r2SCAN+U+rVV10 gives BaAgCuBr₅ (space group C2/c, monoclinic) a density of states at the Fermi level of 0.36 per eV per atom.
HSE06 hybrid DFT gives Co4V2Si3Ge (space group Amm2) an enthalpy of formation of -0.18 eV per atom.
PET-OMat-S (machine-learned potential) predicts that In₄GaAsP₄ (space group R3m, rhombohedral) has a frequency of the lowest Γ-point optical mode (negative values denote imaginary frequencies) of 36.41 cm^-1, a Tr(κ_L)/3 at room temperature of 19.01 W/(m K), a lattice thermal conductivity perpendicular to the c axis at room temperature of 21.14 W/(m K) and an average κ_L at room temperature (isotopically pure) of 19.10 W/(m K).
r2SCAN meta-GGA predicts that YO₂ (space group P-1, triclinic) has a net spin moment of 0.11 μ_B/atom.
r2SCAN meta-GGA gives Si(Al)–Zr(Al) in α-alumina (space group R-3c, rhombohedral) (remark: some electrons of Si_Al–Zr_Al(-3) may be the host's own) a (2-/3-) triple acceptor level above the valence band of 6.81 eV.
r2SCAN meta-GGA predicts that Ni₃Cu₃Ge₂Si (space group P-62m, hexagonal) has a cell volume per atom of 11.8 Å³ per atom.
HSE06 hybrid DFT gives Sr7Pb3N2 (space group I4/mmm) a calculated energy gap of 0.00 eV.
r2SCAN meta-GGA gives Hf2SnN (space group R3m) a cell volume per atom of 16.6 Å³ per atom.
r2SCAN meta-GGA gives Ni_Co at the B-type CoSi₂(111)/Si(111) interface (impurity sheet density 1.95×10¹⁴ cm⁻²) (remark: an idealized interface; this method failed its lab check) a Schottky barrier height for electrons, φ_Bn of 0.43 eV and a Schottky barrier height for holes of 0.35 eV.
HSE06 hybrid DFT predicts that Ca2Si3O8 (space group C2/m) has a ⟨d_NN⟩ (Ca site, 6-fold coordination) of 2.333 Å.
When unstrained HgO (Imm2) is measured, the volume is 16.13 Å³/atom (diffraction). HSE06+D3 predicts that hexagonal mercuric oxide (-1.5% (10-10) biaxial strain) has a cell volume per atom of 16.9 Å³ per atom.
r2SCAN+rVV10 shifted to the HSE06 gap gives PrNpO2I2 (space group P4mm) a n(0) of 2.11, a high-frequency dielectric constant ε_∞ of 4.46, a RI at 589 nm of 2.17, a Δn (long-wavelength limit) of 0.124, a birefringence at 589 nm of 0.146 and an Abbe no. of 23.
r2SCAN meta-GGA gives MgP₂ (space group P4₃2₁2, tetragonal) a high-frequency dielectric constant ε_∞ of 6.88, an ionic dielectric constant of 1.72, a refraction index of 2.62, a linear birefringence of 0.194, a R (below E_g) of 0.201 and an electronic polarizability of 10.9 Å³ per formula unit.
r2SCAN meta-GGA gives Zr3Pd (space group Pm-3n) an interband part of Im ε(ω) at a photon energy of 0.5 eV of 80, an interband part of Im ε(ω) at a photon energy of 0.75 eV of 64, an interband part of Im ε(ω) at a photon energy of 1 eV of 54, an interband part of Im ε(ω) at a photon energy of 1.25 eV of 42, an interband part of Im ε(ω) at a photon energy of 1.5 eV of 43 and an interband part of Im ε(ω) at a photon energy of 2 eV of 27.
DFT (PBEsol) gives magnesium thioaluminate (MgAl₂S₄) (space group P-42m, tetragonal) a Γ-point frequency of the computational cell's topmost phonon branch of 485.1 cm^-1.
r2SCAN meta-GGA gives CuAgIn₄ (space group I4/mcm, tetragonal) an EFG tensor eigenvalue V_zz for In of 4.57 ×10²¹ V/m², an asymmetry parameter of the electric field gradient at In of 0.18, an absolute value of eQV_zz/h at the indium nucleus of 85.3 MHz and an In NQR frequency ν_NQR (highest line) of 14.2 MHz.
r2SCAN meta-GGA predicts that Y₁₀Ga₃Te₃ (space group P-62m, hexagonal) has a lightness (L*) of 75, a redness (a*) of -4, a CIE 1976 b* coordinate of 6 and a colour coordinate C* (CIELAB) of 8.
r2SCAN+rVV10 predicts that non-crystalline titanium zinc niobium oxide (Ti₀.₄₇Zn₀.₃₄Nb₀.₁₉O₁.₇₅₅) (remark: a learned potential made the glass) has a Cahill minimum lattice thermal conductivity at room temperature of 1.1 W/(m K), a high-temperature k_min from the Cahill model of 1.2 W/(m K), a longitudinal speed of sound of 5.68 km/s and a transverse elastic wave velocity of 2.95 km/s.
r2SCAN shifted to the HSE06 gap gives BaLa₇Mg₅Nb₃O₂₄ (space group P1, triclinic) a n(589 nm) at 30° from the a axis of 2.11, a RI (λ = 589 nm, close to the ac-plane normal) of 2.12 and a refractive index at 589 nm at 31° to the c axis of 2.16.
r2SCAN+U predicts that Ba₂FeScO₅ (space group Cmc2₁, orthorhombic) has a stiffness matrix element C44 of 43.4 GPa, a stiffness matrix element C55 of 40.5 GPa and a stiffness matrix element C66 of 51.6 GPa.
TASK gives HfZrGe₂O₈ (space group P-42m, tetragonal) a 50th-percentile optical transition energy of 10.09 eV.
r2SCAN meta-GGA predicts that BaMg₁₁Au (space group C2/m, monoclinic) has a stiffness matrix element C11 of 71.1 GPa, a stiffness matrix element C12 of 21.7 GPa, a stiffness matrix element C13 of 22.6 GPa, a stiffness matrix element C22 of 68.2 GPa, a stiffness matrix element C23 of 29.4 GPa and a stiffness matrix element C33 of 63.0 GPa.
HSE06 hybrid DFT predicts that C₄H₁₀N₁₆O₈ (space group P-1, triclinic) has a calculated energy gap of 3.22 eV.
r2SCAN meta-GGA predicts that BaSi₇P₁₀ (space group P1, triclinic) has a Ba 5p orbital occupancy per atom of 6.0, a centroid of the occupied Ba 5p PDOS (E_VBM = 0) of -13.07 eV, a Si 3p orbital occupancy per atom of 2.5, a P 3p orbital occupancy per atom of 3.8 and a centroid of the occupied P 3p PDOS (E_VBM = 0) of -3.20 eV.